Q: What does r2SCAN give for KNaTiMn2As2O2 (space group I4mm)?
A: The density ρ is 4.48 g/cm³ and the atomisation energy per atom is 4.22 eV per atom.

Task: estimate the r2SCAN+U result for CaCo₂O₄ (space group I4₁/a).
Answer: Co NQCC (absolute value) 70.3 MHz, highest ν_NQR(Co) 14.9 MHz, Vzz at the O nucleus 6.93 ×10²¹ V/m², EFG asymmetry parameter η at the O site 0.75, O NQCC (absolute value) 4.29 MHz and highest ν_NQR(O) 1.18 MHz

Experiment gives Ba2Cu3O4Cl2 (I4/mmm) a = 5.519, c = 13.834 Å (single crystal, single-crystal X-ray diffraction).
Task: estimate the revPBE+D3 result for Ba₂Cu₃O₄Cl₂ (space group I4/mmm).
Answer: unit-cell edge length a 5.556 angstrom and cell parameter along the c axis 13.585 angstrom

Q: What does PBEsol give for CaC₂ (space group P1̄)?
A: The longest C–neighbour distance in the first coordination sphere is 1.260 angstrom.

Task: estimate the r2SCAN result for LaAg₄Zn (space group F4̄3m).
Answer: ε″ (interband, 3 eV) 9.1 and ε″ (interband, 5 eV) 4.0

Q: What does PBEsol give for A15 Ti₃Ir (space group Pm3̄n)?
A: The heat of formation is -0.59 eV per atom.

Task: estimate the r2SCAN result for Sc2TiRu3 (space group P4/mmm).
Answer: heat of formation -0.67 eV per atom

Q: What does r2SCAN give for Zn₂Ge₂AsP₃ (space group C2) (remark: signs depend on the cell's orientation)?
A: The d16 (SHG) is 83.3 pm/V, the d23 (SHG) is -75.0 pm/V, the d14 (SHG) is -64.5 pm/V and the d22 (SHG) is 2.61 pm/V.

Q: What does r2SCAN give for PdNi₂Ga (space group P4/mmm) ((110) in-plane biaxial strain of -0.8%)?
A: The magnetic moment is 0.23 μB per atom.

Task: estimate the PBEsol result for Ti₄Nb₃C₃N₄ (space group I4mm).
Answer: heat of formation -1.32 eV per atom

Task: estimate the HSE06, on the structure from r2SCAN, of the electrons alone, at long wavelengths result for Li3V4O12 (space group P1).
Answer: birefringence 0.407 and n 2.273

Task: estimate the PET-OMat-S (machine-learned potential) result for YRuPdSi₂ (space group I4̄m2).
Answer: lowest zone-centre optic mode frequency (negative when imaginary) 128.2 cm^-1

Q: What does r2SCAN+rVV10 give for a (001) slab of Ba₃TaAs₃O (space group Pnma) (outermost layer Ba₃As, subsurface 2 As)?
A: The displacement of surface arsenic atoms away from the middle of the slab is 0.05 angstrom.

Q: What does PBEsol give for MgGeN₂O₈ (space group C2/m)?
A: The lowest zone-centre optic mode frequency (negative when imaginary) is -368.8 cm^-1, the mean high-frequency relative permittivity is 4.073 and the static refractive index n(0) averaged over directions is 2.018.

Q: What does r2SCAN+U give for LiSrLa₃MnO₈ (space group Amm2)?
A: The dNN(Mn–O) is 1.85 angstrom, the dNN(Li–O) is 1.96 angstrom, the dNN(La–O) is 2.28 angstrom and the dNN(Sr–O) is 2.55 angstrom.

Q: What does r2SCAN give for ScAu₆Zn₅ (space group Cmmm)?
A: The mean Sc Bader volume is 10.1 Å³, the mean Au Bader volume is 21.0 Å³ and the mean Zn Bader volume is 11.8 Å³.